Computed values

- rock-salt SrTe (space group Fm-3m): MS2 calculated smallest valence-to-conduction band gap at the same k-point 2.796 eV [experiment: smallest direct gap 3.6 eV (optical spectroscopy)]